Calculations on CdHg4S5 in #82 with r²SCAN (remark: doubtful) yield an energy of formation of -0.31 eV per atom.
With r²SCAN, we obtain for Y2BeO4 in Pnma (at 300 K) a frequency below which heat is carried (50%) of 81 cm-1 and a frequency below which heat is carried (90%) of 243 cm-1.
Calculations on CaLaY2In4 in #166 with r²SCAN yield a quadrupole coupling size (La) of 16.9 MHz, a highest NQR line (La) of 3.62 MHz, a field gradient Vzz (Y) of -0.35 ×10²¹ V/m² and a field gradient's asymmetry (Y) of 0.00.
Calculations on Cu3Si (tricopper silicide) in #12 with r²SCAN yield an elastic constant (C44) of 71.7 GPa, an elastic constant (C55) of 64.8 GPa, an elastic constant (C66) of 52.0 GPa, an elastic constant (C15) of 19.2 GPa, an elastic constant (C25) of 19.1 GPa and an elastic constant (C35) of -34.4 GPa.
With r²SCAN, we obtain for CuCd2(PO4)2 in #2 a hole mass (at 7° from a) of 1.6 m_e and a hole mass (at 5° from [01−1]) of 16 m_e.
With LDA, we obtain for Pb3SnO6 in #148 a volume of 13.8 Å³ per atom.
Calculations on Sr2InRuO6 in #14 (T = 300 K) with r²SCAN yield a cubic forces at classical thermal displacements percent of harmonic of 16, a four phonon percent of heat carrying phonons scattering of 9 and a tunnelling percent of conductivity of 13.
With r²SCAN, we obtain for Mg2RhAl in #99 a states at the Fermi level per eV per atom of its element (Rh 4d) of 0.48 and a states at the Fermi level per eV per atom of its element (Al 3p) of 0.37.
With HSE06, we obtain for ZrCo2Al in #221 a net moment of 0.55 μB per atom. Measurements on ZrCo2Al (L2_1, Fm-3m) find a saturation moment per atom of 0.152 μB.
Calculations on YPd3Al2 in P63/mmc with r2SCAN+rVV10 yield a net moment of 0.00 μB per atom.
With HSE06, we obtain for InGa4As5 in #160 a theoretical band gap of 0.80 eV. Measurements on Ga0.8In0.2As (alloy, F-43m) find a band gap of 1.13 eV (film, 300 K, direct; epitaxial single crystal on (100) GaAs, n = 1e17-1e18 cm-3, electroreflectance).
Calculations on Ag2Ga2Se3S in C2 with r2SCAN + SOC (remark: The undoped crystal's own electrons and holes change the coefficient by 10 μV/K or more up to 10¹⁸ per cm³ at 900 K, and the second set's often at heavier doping and lower temperature too. Those values hang on the gap, and on giving electrons and holes the same relaxation time. r2SCAN usually makes a gap too narrow. HSE06 gives these bands a gap of 1.61 eV) yield a undoped conductivity over relaxation time (best conducting, 600 K) of 0.00018 ×10¹⁸ per Ω m s, a undoped conductivity over relaxation time (best conducting, 900 K) of 0.011 ×10¹⁸ per Ω m s, a undoped conductivity over relaxation time (second, 600 K) of 0.00016 ×10¹⁸ per Ω m s, a undoped conductivity over relaxation time (second, 900 K) of 0.010 ×10¹⁸ per Ω m s, a undoped conductivity over relaxation time (third, 600 K) of 0.00016 ×10¹⁸ per Ω m s and a undoped conductivity over relaxation time (third, 900 K) of 0.0099 ×10¹⁸ per Ω m s.
Calculations on PbTe (lead telluride) in #139 with SCAN+rVV10 yield a theoretical band gap of 0.00 eV. As measured, PbTe (phase not stated) has a band gap of 0.31 eV (298 K, direct, at L point).
With r2SCAN+rVV10, we obtain for non-crystalline Ge50Se38Te12 (remark: a learned potential made the glass) a density of 4.96 g/cm³.
With r²SCAN, we obtain for InS (indium monosulfide) in #58 ((001) plane strained biaxially by -1.6%) a lattice constant a of 4.641 Å, a lattice constant b of 10.48 Å, a lattice constant c of 3.986 Å, a density of 5.032 g/cm³, a mean distance to the nearest neighbour of 2.505 Å and a shortest distance from S to its first shell of neighbours of 2.505 Å. Measurements on InS (orthorhombic, Pnnm) find a = 4.451, b = 10.65, c = 3.946 Å (single crystal, 275 K, single-crystal X-ray diffraction, on the paper's own axes). Measurements on unstrained InS (orthorhombic, Pnnm) find a density of 5.2 g/cm³ (298 K).
Calculations on MnTaWO6 in #102 with r2SCAN+U yield a mean Bader charge (Mn) of 1.61 e, a mean Bader charge (Ta) of 3.04 e, a mean Bader charge (W) of 2.90 e and a mean Bader charge (O) of -1.26 e.